First-principles data

compound & symmetry & system & theory & remark & result & experiment \\
\hline
KHg(HF$_2$)F$_4$ & P-1 & - & r2SCAN & - & V$_{zz}$(K) -1.49 ×10²¹ V/m²; (V$_{xx}$ − V$_{yy}$)/V$_{zz}$ at the K site 0.83; K NQCC (absolute value) 2.17 MHz; frequency of the uppermost K NQR line 1.20 MHz; (V$_{xx}$ − V$_{yy}$)/V$_{zz}$ at the H site 0.20 & - \\
Ca$_2$SnPbAsP & P4mm & +3% biaxial strain in the (001) plane & rSCAN & - & calculated E$_{gap}$ 0.00 eV & - \\
RhSb & Pnma & - & r2SCAN & - & length of lattice vector a 5.988 Å; unit cell dimension b 3.888 Å; lattice constant c 6.398 Å; crystallographic density D$_x$ 10.02 g/cm3; ⟨d$_{NN}$⟩ 2.598 Å; minimum interatomic distance 2.598 Å & a = 5.952, b = 3.876, c = 6.333 Å (diffraction, on the paper's own axes), density 10.27 g/cm³ (X-ray) \\
FeTa$_2$F$_{12}$ & P-1 & - & r2SCAN+U+rVV10 & - & rate of change of the band gap with pressure -54.8 meV/GPa; calculated bandgap volume deformation potential α$_V$ 1.25 eV; calculated change in the smallest direct energy gap per unit volumetric strain 1.32 eV; fractional change in magnetic moment per fractional change in volume 0.00; B 22.8 GPa & - \\
(10-10)-oriented 1:2 ordered perovskite Ba$_3$CaNb$_2$O$_9$ surface & - & a half layer of BaCaO termination above 2 O, from the bulk band edges & r2SCAN & - & surface ionization potential 4.27 eV & - \\
NiRh$_3$Co$_4$ & P4mm & -2.25% uniaxial strain along [110], other dimensions held & PBEsol & - & net magnetic moment μ 0.89 μB per atom & - \\
GeSi$_6$C & P3m1 & - & AM05 & - & density of states N(E) averaged over approximately E$_F$ ± 0.2 eV 0.104 states/eV per atom & - \\
Ti$_3$Rh$_5$Pd & P6$_3$/mcm & - & r2SCAN & - & V$_{zz}$(Ti) 2.08 ×10²¹ V/m²; (V$_{xx}$ − V$_{yy}$)/V$_{zz}$ at the Ti site 0.50; Ti NQCC (absolute value) 12.4 MHz; frequency of the uppermost Ti NQR line 2.59 MHz; V$_{zz}$(Pd) -1.49 ×10²¹ V/m²; (V$_{xx}$ − V$_{yy}$)/V$_{zz}$ at the Pd site 0.00 & - \\
LiPrO2 & P21/c & - & r2SCAN & - & Li phonon band center 412 1/cm; Pr phonon band center 147 1/cm; O phonon band center 362 1/cm & - \\
PuF$_5$ & I4/m & - & r2SCAN+rVV10 & - & Pu phonon band center 132 1/cm; F phonon band center 275 1/cm & - \\
TaPtGe & P21/m & - & PET-OMat-S (machine-learned potential) & - & bulk modulus B 167 GPa & - \\
TiVIr$_2$ & Cmcm & - & r2SCAN & - & V-projected spin moment magnitude from a calculation with spin-orbit coupling 0.89 Bohr magnetons & - \\
TiN(001) on Al2O3(01−12) (corundum structure) & - & - & r2SCAN+rVV10 & - & interlayer distance at the interface 2.16 Å & - \\
MnAlO$_2$(BO$_3$) & P-1 & - & r2SCAN+U & - & V/N 8.4 Å^3/atom & - \\
Ti$_7$MnGe$_4$ & C2/m & - & PBEsol & - & lowest Γ-point phonon frequency excluding acoustic modes (imaginary reported as negative) 48.37 1/cm & - \\
orthorhombic GeS & Pnma & Ge on S's site & HSE06 & further charges may be stable & (2+/0) level relative to the valence band maximum 0.37 eV; (2+/0) level's depth below the conduction band minimum 1.32 eV; (0/2−) level relative to the valence band maximum 0.77 eV; (0/2−) level's depth below the conduction band minimum 0.92 eV & - \\